r2SCAN gives a neutral vacant Zn site (site 2 of 2) in Mg3O7Zn4 (space group C2/m) (supercell of 28 atoms) a total spin magnetic moment of the cell of 2 μB and a largest local magnetic moment (spin contribution) of 0.301 μB. r2SCAN predicts that GaMn2Ni9 (space group P4/mmm) has an incompressibility of 192 GPa. r²SCAN with HSE06 band edges predicts that F on O's site in BaLa2PtO5 (space group P4/mbm) (site 2b at 0 0 0.5, in the growth that favours it most) has a formation energy E_f of the defect with charge +1 for a Fermi level at the top of the valence band of -0.86 eV and a formation energy E_f of the defect with charge -1 for a Fermi level at the top of the valence band of 5.28 eV. MACE-MPA-0 (machine-learned potential) predicts that CrV4 (space group R-3m) (uniaxial strain ∥ [0001]: -3%) has a strain energy per atom of 4.480 meV/atom and a uniaxial stress (tension positive) of -3.764 GPa. r²SCAN+rVV10 predicts that Pc Ag2ZnSiS4(010) on P63/mmc TlInS2(0001) has a separation work of 0.33 J m⁻², a closest atomic contact across the interface of 2.89 Å and an interfacial dipole shift of 1.15 eV. SevenNet-l3i5+D3(BJ) (machine-learned potential) predicts that Na6OS2 (space group P-3m1) has a lowest zone-center optical phonon frequency (negative if imaginary) of -77.27 1/cm. r²SCAN+rVV10 gives C20H18F4N2NiO6 (space group P-1) a second-order elastic constant C45 of -7.5 GPa, a second-order elastic constant C46 of -7.8 GPa and a second-order elastic constant C56 of 5.9 GPa. r²SCAN+rVV10 with HSE06 band edges gives a delafossite PtCoO2(0001)/tetragonal CuBSe2(110) stack (remark: this method failed a lab check: a barrier's change between two metals on one substrate) an electron injection barrier of 1.42 eV and a hole injection barrier of 0.92 eV. In the lab, PbSe (Fm-3m) shows a bulk modulus of 50 GPa. PBEsol predicts that rocksalt PbSe has an incompressibility of 54 GPa. r²SCAN+rVV10 predicts that C15H12Br2O (space group Cc) has a 2p-projected electron count per C site in the occupied bands of 2.8, a centre of gravity of the occupied C 2p states with respect to the top of the valence band of -4.21 eV, a 1s-projected electron count per H site in the occupied bands of 0.7, a centre of gravity of the occupied H 1s states with respect to the top of the valence band of -5.15 eV, a 2p-projected electron count per O site in the occupied bands of 4.6 and a centre of gravity of the occupied O 2p states with respect to the top of the valence band of -3.12 eV. r2SCAN predicts that Fe3Ir (space group P6_3/mmc) has a formation enthalpy of 0.0 eV/atom. r2SCAN predicts that CaO6Sc2Ti (space group R3) has an energy separation ΔE to the next valence band of 0.09 eV. r²SCAN+rVV10 gives the (011) surface of C9H11Cu2N15 (space group P-1) (ending in N (out of HN) over H, H, HN, H (out of HN) and C2H) a theoretical Eg,surf of 0.40 eV. r2SCAN gives In2Mg5 (space group Ibam) an incompressibility of 45 GPa. revTPSS predicts that Ag2Rb2Se4Sn (space group C222) has an electron effective mass of 0.24 mₑ. r2SCAN gives AuCa2Ga3Pd4 (space group P-4m2) an unscreened free-electron (Drude) plasma energy of 4.69 eV, a lowest bare plasma energy over all polarisations of 4.61 eV, a lowest plasmon frequency of 10.67 eV, a plasmonic FOM (−Re ε/Im ε) at 633 nm of 0.85, an opaque-surface solar absorptance α_sol of 32 % and a T_vis of a 10 nm film of 36 %. In the lab, ClOTi (Pmmn) shows a bulk modulus of 31 GPa (orthorhombic layered oxyhalide, ambient-pressure phase, 300 K, synchrotron x-ray powder diffraction). vdW-DF-cx, Reuss's bound, as under hydrostatic pressure gives ClOTi (space group Pmmn) an incompressibility of 18 GPa. r2SCAN gives CFe2Ga2La2 (space group C2/m) a 4s-projected electron count per Ga site in the occupied bands of 1.2, an occupied Ga 4s band center relative to the Fermi level of -6.27 eV, a 4p-projected electron count per Ga site in the occupied bands of 2.4, an occupied Ga 4p band center relative to the Fermi level of -1.84 eV, a 2p-projected electron count per C site in the occupied bands of 3.2 and an occupied C 2p band center relative to the Fermi level of -3.14 eV. r2SCAN predicts that scheelite EuO4V has a formation enthalpy of -3.0 eV/atom. r2SCAN predicts that Mg6NPBi2 (space group Fm-3m) has a formation enthalpy of -0.6 eV/atom. r2SCAN gives ScVFe4 (space group F-43m) a reflectance (λ = 450 nm) of 55 %, a reflectance (λ = 550 nm) of 60 %, a reflectance (λ = 633 nm) of 65 % and a reflectance (λ = 650 nm) of 67 %. HSE06 gives C6H6ON2S2 (space group P2_1/c) a theoretical bandgap of 2.9 eV. vdW-DF predicts that CsLiP2Zn2 (space group P-3m1) has a mean atomic volume of 23 A^3/atom. r2SCAN gives GePb2SSn2Te4 (space group Imm2) (remark: doubtful) an electron effective mass of 0.17 mₑ. HSE06 + SOC gives p-type transport in Ba2HfS2Te2 (space group I4/mmm) a Seebeck coefficient α for a doping density of 1e+18/cm³ at 300 K of 371 uV/K, a Seebeck coefficient α for a doping density of 1e+19/cm³ at 300 K of 194 uV/K, a Seebeck coefficient α for a doping density of 1e+20/cm³ at 300 K of 82 uV/K and a Seebeck coefficient α for a doping density of 1e+21/cm³ at 300 K of 25 uV/K. r2SCAN predicts that BCaNi4 (space group P6/mmm) has a volume-specific absorption cross-section σ_abs/V of a small sphere in H₂O (400–700 nm) of 18 μm²/μm³ and a volume-specific absorption cross-section σ_abs/V of a small sphere in H₂O (700–1350 nm) of 5.0 μm²/μm³. r2SCAN gives L21 GaMn2V a cohesive energy of 3.80 eV/atom. r2SCAN predicts that C2Hf4O (space group C2/m) has an EFG tensor eigenvalue Vzz for C of 0.17 ×10²¹ V/m², a C quadrupolar asymmetry parameter ηQ of 0.45, an EFG tensor eigenvalue Vzz for O of -2.30 ×10²¹ V/m², an O quadrupolar asymmetry parameter ηQ of 0.88, an absolute value of the nuclear quadrupole coupling constant of oxygen of 1.42 MHz and a max. NQR freq. (O) of 0.384 MHz. r2SCAN predicts that MgSnY (space group P-62m) has a nearest-neighbour Mg–Sn distance of 2.94 Å and a nearest-neighbour Y–Sn distance of 3.13 Å. r2SCAN predicts that Mo3Ta3W2 (space group Immm) has a nearest-neighbour W–Mo distance of 2.69 Å and a nearest-neighbour Ta–Mo distance of 2.77 Å. r²SCAN+rVV10 gives BiS3Y (space group P2_1/m) an E above hull of 53 meV/atom, a cohesive energy of 4.61 eV/atom, a ρ_calc of 5.07 g/cm^3 and a DFT+SOC formation energy of -1.326 eV/atom. When BrK (Fm-3m) is measured, the highest zone-centre phonon is 115 cm⁻¹ (film, far-infrared transmission). r²SCAN+rVV10 gives BrK (space group Pm-3m) (remark: without LO-TO splitting) a highest Γ-point phonon frequency of 103 1/cm.